First-principles data

1. bismuth sesquioxide (P-42₁c, tetragonal): GW (G0W0 from r2SCAN) calculated smallest direct band-gap energy E_g,dir 2.93 eV, QP weight at the VBM 0.76, quasiparticle renormalization factor Z at the CBM 0.82, calculated band gap with SOC 2.77 eV, calculated minimum direct band gap with spin-orbit coupling 2.77 eV [measured: band gap 2.58 eV (β, tetragonal), band gap 2.58 eV (β, indirect)]
2. PPtSi (P2₁, monoclinic): HSE06 hybrid DFT calculated smallest direct band-gap energy E_g,dir 0.99 eV, calculated band gap with SOC 0.50 eV, calculated minimum direct band gap with spin-orbit coupling 0.93 eV
3. O₈V₃Zn₂ (R-3m, rhombohedral): HSE06 hybrid DFT calculated smallest direct band-gap energy E_g,dir 2.75 eV
4. Au₂F₈Hg (P4/mcc, tetragonal): GW (G0W0 from r2SCAN) calculated smallest direct band-gap energy E_g,dir 4.95 eV, QP weight at the VBM 0.76, quasiparticle renormalization factor Z at the CBM 0.79, calculated band gap with SOC 4.81 eV, calculated minimum direct band gap with spin-orbit coupling 4.81 eV
5. PaPb₂S₆Tm (R3, rhombohedral): HSE06 hybrid DFT (remark: 4f levels left out) calculated smallest direct band-gap energy E_g,dir 2.84 eV, calculated band gap with SOC 2.32 eV, calculated minimum direct band gap with spin-orbit coupling 2.58 eV
6. C₄H₄Mn₃O₁₀P₂ (P-1, triclinic): HSE06 hybrid DFT calculated smallest direct band-gap energy E_g,dir 4.86 eV
7. C2H6Cd (P21/c): r2SCAN+rVV10 calculated smallest direct band-gap energy E_g,dir 4.07 eV
8. Mg₃O₄V (Pm-3m, cubic): HSE06 hybrid DFT calculated smallest direct band-gap energy E_g,dir 3.41 eV, density 4.11 g/cc, energy relative to competing phases 12 meV/atom
9. Cd2P3Cl (C2/c): HSE06 hybrid DFT calculated smallest direct band-gap energy E_g,dir 2.36 eV, calculated band gap with SOC 1.92 eV, density 4.27 g/cc, energy relative to competing phases 9 meV/atom [measured: band gap 1.87 eV (powder)]
10. C₁₂H₁₁Cl₂MnN₅O (Cc, monoclinic): HSE06 hybrid DFT calculated smallest direct band-gap energy E_g,dir 2.67 eV
11. GeIn₂Te (I-42d, tetragonal): HSE06 hybrid DFT calculated smallest direct band-gap energy E_g,dir 0.40 eV
12. BrCl₂Fr (R-3m, rhombohedral): HSE06 hybrid DFT calculated smallest direct band-gap energy E_g,dir 3.89 eV, calculated band gap with SOC 3.59 eV, calculated minimum direct band gap with spin-orbit coupling 3.84 eV
13. ilmenite-type sodium metabismuthate: r2SCAN meta-GGA calculated smallest direct band-gap energy E_g,dir 1.85 eV, calculated band gap with SOC 1.75 eV [measured: band gap 2.6 eV]
14. Bi₃GdO₆ (P-1, triclinic): r2SCAN+rVV10 calculated smallest direct band-gap energy E_g,dir 2.06 eV
15. Ag₂MgSnTe₄ (I-4, tetragonal): HSE06 hybrid DFT calculated smallest direct band-gap energy E_g,dir 1.09 eV, calculated band gap with SOC 0.87 eV, calculated minimum direct band gap with spin-orbit coupling 0.87 eV
16. C₇H₄N₂F₂ (P-1, triclinic): HSE06 hybrid DFT calculated smallest direct band-gap energy E_g,dir 4.69 eV, calculated band gap with SOC 4.66 eV
17. S₃TeTl (C2/m, monoclinic): r2SCAN+rVV10 calculated smallest direct band-gap energy E_g,dir 0.97 eV, calculated band gap with SOC 0.50 eV
18. 54R-zinc monosulfide: HSE06 hybrid DFT calculated smallest direct band-gap energy E_g,dir 3.39 eV, calculated band gap with SOC 3.37 eV [measured: ZnS (F-43m): band gap 3.7 eV (295 K, optical transmission); ZnS (cubic, F-43m): band gap 3.68 eV (298 K)]
19. NaSbTeO6 (P-31c): HSE06 hybrid DFT calculated smallest direct band-gap energy E_g,dir 4.64 eV, calculated band gap with SOC 4.42 eV, calculated minimum direct band gap with spin-orbit coupling 4.64 eV
20. alpha-Mg2V2O7 (P21/c): HSE06 hybrid DFT calculated smallest direct band-gap energy E_g,dir 4.81 eV
21. F₅Fr₂ORbZr (I4mm, tetragonal): HSE06 hybrid DFT calculated smallest direct band-gap energy E_g,dir 5.99 eV, calculated band gap with SOC 5.93 eV, calculated minimum direct band gap with spin-orbit coupling 5.95 eV
22. LiGaTeS (Cc): r2SCAN meta-GGA calculated smallest direct band-gap energy E_g,dir 2.59 eV, calculated band gap with SOC 2.50 eV
23. strontium oxide chloride (P6₃mc, hexagonal): r2SCAN+rVV10 calculated smallest direct band-gap energy E_g,dir 5.41 eV
24. As₂GaK₂Rb (Ibam, orthorhombic): HSE06 hybrid DFT calculated smallest direct band-gap energy E_g,dir 1.08 eV, calculated band gap with SOC 1.08 eV
25. Br₆CsMnPm (P312, trigonal): HSE06 hybrid DFT (remark: 4f levels left out) calculated smallest direct band-gap energy E_g,dir 4.68 eV
26. F₇V₂ (C2/c, monoclinic): r2SCAN+U calculated smallest direct band-gap energy E_g,dir 1.43 eV
27. N₂SZr₂ (P6₃/mmc, hexagonal): HSE06 hybrid DFT calculated smallest direct band-gap energy E_g,dir 2.61 eV, density 5.59 g/cc, energy relative to competing phases -177 meV/atom
28. CuAs2O6 (P42/mnm): HSE06 hybrid DFT calculated smallest direct band-gap energy E_g,dir 2.34 eV
29. O₆Ra₂TiU (I4/mmm, tetragonal): HSE06 hybrid DFT calculated smallest direct band-gap energy E_g,dir 2.29 eV
30. AsCd₃I₃ (Pm, monoclinic): HSE06 hybrid DFT calculated smallest direct band-gap energy E_g,dir 1.85 eV, calculated band gap with SOC 1.78 eV, calculated minimum direct band gap with spin-orbit coupling 1.78 eV
31. As₄Ge₂Sn (P-42m, tetragonal): HSE06 hybrid DFT calculated smallest direct band-gap energy E_g,dir 0.49 eV, calculated band gap with SOC 0.45 eV, calculated minimum direct band gap with spin-orbit coupling 0.45 eV
32. zirconium nitride fluoride (F-43m, cubic): HSE06 hybrid DFT calculated smallest direct band-gap energy E_g,dir 5.15 eV